DFT results

crystal & symmetry & system & method & remark & result & measured \\
\hline
Mn4SbAs3 & P-6m2 & - & r2SCAN with spin-orbit coupling, self-consistent & - & self-consistent anisotropy constant K in r2SCAN -0.67 MJ/m³; self-consistent anisotropy energy per magnetic atom in r2SCAN -0.154 meV & - \\
δ-titanium nitride & - & neutral Ti vacancy, 32-atom cell, Ti-rich & TPSS & doubtful: it includes the strain energy of another functional's geometry & defect formation energy 3.64 eV & - \\
Cs3Pt2Ge2Br & Pmmn, #59 & - & r2SCAN+rVV10 & - & density 5.94 g/cm³; cohesive energy 3.83 eV/atom; states at Fermi level 0.12 per eV per atom & - \\
Zn3SSeTe & Cm & -2.4% uniaxial strain along [010], other dimensions held & HSE06@PBE & - & theoretical smallest direct gap 1.829 eV & - \\
In2AlGaSb2As2 & Pm, #6 & 1 + 1 superlattice & GGA-PBEsol & - & density 5.228 g/cm³; mean distance to the nearest neighbour 2.550 Å; lattice constant a 7.472 Å; lattice constant b 4.329 Å; lattice constant c 7.490 Å; β of the conventional cell 109.3 ° & - \\
MgZnSnSiO6 & R3 & 1 + 1 superlattice & rigid-ion Morse (force field) & - & volume 9.9 Å³/atom & - \\
tetragonal diplatinum silicide & - & at 5 GPa & GGA-PBEsol & - & theoretical band gap 0.00 eV & - \\
Na2W2O7 & Cmce & - & r2SCAN+rVV10 & - & volume 14.0 Å³/atom & volume 14.36 Å³/atom (diffraction) \\